BaAg2SiTeSe3 in Cm by r2SCAN+rVV10 (remark: has imaginary modes; without LO-TO splitting) → highest Γ-point phonon frequency 415 1/cm
Y8RuAu2 in C2/m by r²SCAN → DOS at the Fermi level 0.64 per eV per atom
Ag3PdF6 in Fmmm by HSE → maximum absolute site-projected moment within Pd spheres 0.67 μB
Cu2Ni3Sn2 in C2/m by PET-OMat-S (machine-learned potential) → cell volume per atom 16.0 Å³/atom
C30H10F6N2O4S2 in P21/c, at 2 GPa by MACE-MPA-0+D3(BJ) (machine-learned potential) → cell volume per atom 10.2 Å³/atom; vs experimental value: C30H10F6N2O4S2 (P21/c) at ambient pressure: volume 11.15 Å³/atom (296 K, diffraction)
Ta3NbFe8 in R3m by r²SCAN → rigidity modulus 99.7 GPa, Young's modulus 255 GPa, transverse contraction ratio 0.28, D_calc 11.1 g/cm3, bulk modulus (K) 194 GPa, A^U 0.15
Mo3Ti2Se7Te3 in P3m1 by r2SCAN+rVV10 → density of states within about 0.4 eV of the Fermi energy 0.496 states/eV per atom
YbB2 (10-10) surface in P6/mmm, outermost layer half a layer of Yb, subsurface B by r²SCAN → surface relaxation Δz of the outer Yb atoms (relative to the slab center, outward positive) 0.07 angstrom
CoPd2PtSe6 in R-3 by GGA-PBEsol → cell volume per atom 18.6 Å³/atom
CoNi5 in P-62m, on the lattice of CoPd5 by PBEsol+DMFT → max. long-lived d moment (PM state) 1.774 μB, largest instantaneous d-shell moment m_inst 1.952 μB
Hf3PbO8 in Immm, (001) plane strained biaxially by -1% by SevenNet-0 (machine-learned potential) → E(ε) − E(0) 3.696 meV/atom, average in-plane stress (σxx + σyy)/2 (tensile > 0) -4.605 GPa
Eu2PBr in R-3m by r2SCAN+U → average spin moment ms per Eu site including the moments it induces 6.98 μB